LaAmS3 (Pnma) by DFT-r2SCAN -> states at Fermi level with spin-orbit coupling 0.51 per eV per atom
triclinic C15H17NO2 (P-1, triclinic) by r²SCAN+rVV10 -> electron density of states mass 9.0 m_e, effective density of conduction states at 300 K 6.8e+20 per cm³, distance to the next conduction band 0.01 eV, hole mass 11 m_e, hole density of states mass 9.0 m_e, effective density of valence states at 300 K 6.8e+20 per cm³
NiAl2 (I4/mcm) by DFT-HSE06 -> calculated band gap 0.0 eV
scheelite ScVO4, Ga(V), site fraction 1/8 by DD-RSH-CAM -> calculated widest gap near the Fermi level 2.695 eV, calculated gap between filled and empty levels 0.000 eV, net spin moment of the cell 2 μB, largest spin moment on one atom 0.442 μB; vs measured: undoped ScVO4 (I41/amd): optical gap = 3.49 eV (77 K, lowest band of the luminescence excitation spectrum)
MgCu2 contact on Si(110) by DFT-r2SCAN -> interface energy 0.80 J/m²
hexagonal Ba2Pd12Si7 (barium palladium silicide) (P-6, hexagonal) by DFT-r2SCAN -> colour CIELAB (L*) 78, colour CIELAB (a*) 3, colour CIELAB (b*) 6, colour CIELAB (C*) 7
rhombohedral CdAlSbS (R3m, rhombohedral) by r²SCAN and r²SCAN+rVV10 -> electronic permittivity 7.62, ionic permittivity 3.00, refractive index 2.76, birefringence 0.041, reflectance below the gap 0.219, electronic polarisability 17.7 Å³ per formula unit
Sr2AlBiO6 (I4/m) by DFT-PBEsol (remark: doubtful) -> hole mass (harmonic mean over directions) 1.664 m_e